First-principles data

compound, space group, case, theory, remark, result, experiment
LaFe2Ga, Pmma, -, r2SCAN, -, electronic DOS at the Fermi energy 0.58 per eV per atom, -
NiCoTe4, #10, -, r²SCAN+rVV10, -, DOS at EF with SOC 0.32 per eV per atom, -
TiCrC2(10-14) surface, #166, -, the study of adsorption in HSE06 (starting from r²SCAN's structures), -, oxygen adsorption energy calculated with the HSE06 hybrid functional -0.033 eV, -
TiNbSnB, #187, -, r2SCAN, -, Im ε_inter at ħω = 0.5 eV 53; Im ε_inter at ħω = 0.75 eV 37; Im ε_inter at ħω = 1 eV 29; Im ε_inter at ħω = 1.25 eV 23; Im ε_inter at ħω = 1.5 eV 19; Im ε_inter at ħω = 2 eV 20, -
Zr2MnAl3, P63/mmc, -, r2SCAN, -, magnetic moment per atom 0.00 μB per atom, -
potassium gallium hydride (KGaH4), #62, "H vacancy (VH), crystallographic site 8d, x/a = 0.08, y/b = 0.02, z/c = 0.82", DD-RSH-CAM, further charges may be stable, (+/0) level relative to the valence band maximum 5.27 eV; (+/0) level's depth below the conduction band minimum 2.97 eV; (0/-) level relative to the valence band maximum 5.65 eV; (0/-) level's depth below the conduction band minimum 2.58 eV, -
SnPb2SiO8, #12, -, B3LYP, -, atomic volume 12.0 Å³/atom, -
CuTa4Te4Se4, #216, -, r2SCAN, -, Cu 3d electron count per atom (filled states) 9.7; occupied Cu 3d band centre relative to EF -2.47 eV; Ta 5d electron count per atom (filled states) 3.9; occupied Ta 5d band centre relative to EF -2.47 eV; Te 5s electron count per atom (filled states) 1.8; occupied Te 5s band centre relative to EF -11.04 eV, -
HoPdAs, Pnma, -, r2SCAN, -, density ρ 10.13 g cm⁻³; decomposition energy ΔEd (compound minus competing phases) 3 meV atom⁻¹; electronic density of states at the Fermi level N(EF) 0.02 per eV per atom, -
CoPdTeO6, #163, -, r²SCAN+U, -, upper limit of the phonon spectrum 691 cm^-1; centroid of the phonon DOS 399 cm^-1; TD derived from the average phonon frequency 766 K; widest gap in the phonon density of states 121 cm^-1; zero-point energy 74.2 meV atom⁻¹; mass-specific isochoric heat capacity at 298 K 0.417 J/g·K, -
CaNiZn, Pnma, -, r2SCAN, -, atomic volume 18.2 Å³/atom, -
Au7Al3, #186, -, r2SCAN, -, plasma energy ħω_p 4.90 eV; Fermi-surface rms average of vF 7.39 ×10⁵ m/s; interconnect figure of merit ρλ 17.4 ×10⁻¹⁶ Ω m²; smallest intraband plasma frequency 4.33 eV; maximum Drude plasma frequency 5.16 eV; resistivity–mean free path product along the best axis 15.9 ×10⁻¹⁶ Ω m², -
CsLi2I3, #115, -, r²SCAN shifted to the HSE06 gap+SOC, -, long-wavelength refractive index 1.82; high-frequency dielectric constant ε∞ 3.31; real part of the complex refractive index at 589 nm 1.86; birefringence in the long-wavelength limit 0.000; birefringence (λ = 589 nm) 0.000; V-number 27, -
BaCaAu2, #38, -, r2SCAN, -, Ba 5d PDOS at EF (states/eV/Ba atom) 0.93; Ca 3d PDOS at EF (states/eV/Ca atom) 0.52; Au 5d PDOS at EF (states/eV/Au atom) 0.039, -
non-crystalline GeAsSe (atomic ratio Ge:As:Se = 19:17:64), -, -, r²SCAN+rVV10, a learned potential made the glass, "constant-volume specific heat (harmonic approximation, 500 K) 0.317 J/g·K; constant-volume specific heat (harmonic approximation, 600 K) 0.319 J/g·K", -
CaGaB3O7, #67, holes in the valence band, HSE06+SOC, -, Seebeck coefficient at 900 K and a carrier concentration of 1e+18 cm⁻³ 832 μV/K; Seebeck coefficient at 900 K and a carrier concentration of 1e+19 cm⁻³ 633 μV/K; Seebeck coefficient at 900 K and a carrier concentration of 1e+20 cm⁻³ 435 μV/K; Seebeck coefficient at 900 K and a carrier concentration of 1e+21 cm⁻³ 241 μV/K, -
rhombohedral tricalcium silicate, #160, T = 300 K, r2SCAN, -, 50% thermal conductivity accumulation frequency 86 cm^-1; 90% thermal conductivity accumulation frequency 161 cm^-1, -
MgPb4SSe4, #87, (001) in-plane biaxial strain of -0.5%, HSE06, -, electron band mass 0.21 m_0, -
C20H24CdCl2N4O10, #2, -, r²SCAN+rVV10, -, atomic volume 9.5 Å³/atom, -
TlCoInF6, #12, -, r²SCAN+U, -, absolute local spin moment on Co including SOC 2.61 μ_B, -
ZrCu4Ge2, #136, -, r2SCAN, -, Zr 4d PDOS at EF (states/eV/Zr atom) 1.08; Cu 3d PDOS at EF (states/eV/Cu atom) 0.11; Ge 4s PDOS at EF (states/eV/Ge atom) 0.032; Ge 4p PDOS at EF (states/eV/Ge atom) 0.25, -
RuPSe, #14, holes in the valence band, HSE06+SOC, -, Seebeck coefficient at 300 K and a carrier concentration of 1e+18 cm⁻³ 469 μV/K; Seebeck coefficient at 300 K and a carrier concentration of 1e+19 cm⁻³ 274 μV/K; Seebeck coefficient at 300 K and a carrier concentration of 1e+20 cm⁻³ 108 μV/K; Seebeck coefficient at 300 K and a carrier concentration of 1e+21 cm⁻³ 33 μV/K, -
GdIr2, Fd-3m, -, revPBE, -, ΔEf -0.77 eV atom⁻¹, "formation enthalpy = -210 kJ/mol (powder, direct synthesis calorimetry)"
Co2Ta2O7, #12, -, r²SCAN+U, -, Néel temperature 16 K; T_MFA 26 K; θCW -22 K; magnon energy bandwidth 5.1 meV; maximum magnon velocity 2.1 km s⁻¹; lowest spin-wave speed c_min 1.2 km s⁻¹, -